Computed values

r²SCAN with HSE06 band edges run on BaZn₂(AsO₄)₂ (P2₁/c), As vacancy (V_As), Wyckoff 4e, x = 0.06, y = 0.09, z = 0.74 finished: transition level above valence band (0/-1) = 2.91 eV, transition level below conduction band (0/-1) = 2.29 eV, transition level above valence band (-2/-3) = 3.99 eV, transition level below conduction band (-2/-3) = 1.21 eV
r²SCAN shifted to the HSE06 gap run on BaYF₅ (C2/c) finished: refractive index at long wavelengths = 1.41, electronic permittivity = 1.98, refractive index at 589 nm = 1.41, birefringence at long wavelengths = 0.018, birefringence at 589 nm = 0.019, Abbe number = 89
r²SCAN+U run on HgNiCoF₆ (P-31c) finished: net magnetic moment = 0.11 μB per atom
phonons at Γ and the response to a field (r²SCAN) run on MgSb₂O₄ (P4₂/mbc), temperature: 900, bands: hse06, carriers: electrons, doping: 19 finished: static permittivity, as AMSET was given it = 9.1, polar phonon's effective energy = 51 meV
r2SCAN meta-GGA run on K₂HoNpO₆ (Fm-3m) finished: nearest neighbours (Np–O) = 2.01 Å, nearest neighbours (Ho–O) = 2.23 Å, nearest neighbours (K–O) = 3.00 Å
MACE-MPA-0 (machine-learned potential) run on ZrCu2Ge2 (I4/mmm) (remark: without LO-TO splitting) finished: highest zone-center phonon frequency = 285 cm⁻¹
r²SCAN+SOC run on Ca₃Pd₈Au (R3m), Cu substituting for Au (Cu_Au), 1 out of 4 finished: density of states within about 0.4 eV of the Fermi level = 0.517 states/eV per atom
PBEsol+SOC run on EuCu₄Sn₂ (I4/mcm) finished: density of states within about 0.4 eV of the Fermi level = 0.948 states/eV per atom, largest spin moment on one atom = 6.505 μB, largest orbital moment on one atom, in size = 0.444 μB
r2SCAN meta-GGA run on La2NiZn3Ga4 (P-4m2) finished: mean Bader charge (La) = 1.49 e, mean Bader charge (Ni) = -0.55 e, mean Bader charge (Zn) = -0.32 e, mean Bader charge (Ga) = -0.36 e
r²SCAN+rVV10 run on Mg₂SiO₄(101)/Ge(100) junction finished: work of separation = 1.17 J/m², shortest distance across = 1.86 Å, interface dipole = -1.48 eV
r2SCAN meta-GGA run on plutonium(III) oxysulfide (P-3m1) finished: field gradient Vzz (O) = -0.86 ×10²¹ V/m², field gradient's asymmetry (O) = 0.42, quadrupole coupling size (O) = 0.535 MHz, highest NQR line (O) = 0.155 MHz, field gradient Vzz (S) = 2.19 ×10²¹ V/m², field gradient's asymmetry (S) = 0.01
r2SCAN meta-GGA run on Lu₃AlO₆ (R-3) finished: mean on site force constant (Lu) = 289 N/m, mean on site force constant (Al) = 262 N/m, mean on site force constant (O) = 205 N/m
r2SCAN meta-GGA run on GaTi₃N₄ (P3m1) finished: density = 5.63 g/cm³, energy above competing phases = 43 meV/atom, cohesive energy = 6.08 eV/atom, states at Fermi level = 0.32 per eV per atom
r2SCAN meta-GGA run on La3Au9In2 (Immm) finished: mean Bader basin volume (La) = 21.9 Å³, mean Bader basin volume (Au) = 23.4 Å³, mean Bader basin volume (In) = 19.1 Å³
optB86b-vdW run on Er₂CdS₄ spinel finished: volume = 24.6 Å³ per atom [measured: volume = 24.42 Å³/atom (diffraction)]
r2SCAN meta-GGA run on Sr₂Ir₂InSn₃ (Cm) finished: elastic constant (C11) = 85.7 GPa, elastic constant (C12) = 40.7 GPa, elastic constant (C13) = 34.6 GPa, elastic constant (C22) = 140 GPa, elastic constant (C23) = 74.7 GPa, elastic constant (C33) = 114 GPa